DFT results

tetragonal AuMn4Zr5 [P4/mmm]
functional: DFT-r2SCAN
magnetization M: 0.00 μB/atom

skutterudite Fe4CeP12
functional: PBE+D3
magnetization M: 0.00 μB/atom

rock-salt MnO [Fm-3m]
functional: r2SCAN+U+rVV10
magnetization M: 0.00 μB/atom

trigonal FeTiB2O6 [P-31c]
functional: r2SCAN+U
magnetization M: 0.00 μB/atom

cubic Sn2Mn3Ti3 [Pn-3m]
functional: DFT-r2SCAN
magnetization M: 0.72 μB/atom

EuMo(PO4)2 [P-1]
functional: r2SCAN+U
magnetization M: 0.75 μB/atom

tetragonal LiBrF4 [P4/nmm]
functional: DFT-r2SCAN
magnetization M: 0.00 μB/atom

HfTiO4 [Cmmm]
functional: DFT-HSE06
magnetization M: 0.00 μB/atom

tetragonal GaAuPd2 [P4/mmm]
functional: r2SCAN+rVV10
magnetization M: 0.00 μB/atom

tetragonal CoFe2Si [P4/nmm]
functional: DFT-r2SCAN
magnetization M: 1.43 μB/atom
experiment: CoFe2Si (inverse Heusler Xa (Hg2CuTi type), F-43m): saturation moment per atom = 1.248 μB

orthorhombic MnTi2 [Cmcm]
functional: DFT-r2SCAN
magnetization M: 0.00 μB/atom

Fe2TiO5 [C2/c]
functional: r2SCAN+U
magnetization M: 0.00 μB/atom

monoclinic Ir2Te3Se3 [P2_1]
functional: r2SCAN+rVV10
magnetization M: 0.00 μB/atom

orthorhombic Ni5Co2V [Fmm2]
functional: DFT-r2SCAN
magnetization M: 0.61 μB/atom

triclinic MoSn7O16 [P-1]
functional: r2SCANh
magnetization M: 0.00 μB/atom

(1 1 0) tetragonal Au2MnMg surface [P4/mmm], 11.3 Å film
functional: DFT-PBEsol
magnetization M: 1.05 μB/atom

tetragonal palladium aluminate (PdAl2O4) [I-42d]
functional: DFT-r2SCAN
magnetization M: 0.00 μB/atom

trigonal calcium metatantalate (CaTa2O6) [P-31m]
functional: DFT-r2SCAN
magnetization M: 0.00 μB/atom

tetragonal CuCaLiSiS4 [I-4]
functional: DFT-r2SCAN
magnetization M: 0.00 μB/atom

CdMnOS [Pmmn], spins up-down-up-down
functional: WC
magnetization M: 0.00 μB/atom

monoclinic V2NaO4 [C2/c]
functional: DFT-r2SCAN
remark: the magnetic order is undecided
magnetization M: 0.43 μB/atom

orthorhombic CdSrK2Sb2 [Pmc2_1]
functional: DFT-r2SCAN
magnetization M: 0.00 μB/atom

monoclinic VPt2Se6 [P2_1/m]
functional: r2SCAN+rVV10
magnetization M: 0.12 μB/atom

ScCoFeGe2 [I-4m2], (100) surface, 5.8 Å film
functional: DFT-r2SCAN
remark: doubtful: the cell isn't fully relaxed
magnetization M: 0.52 μB/atom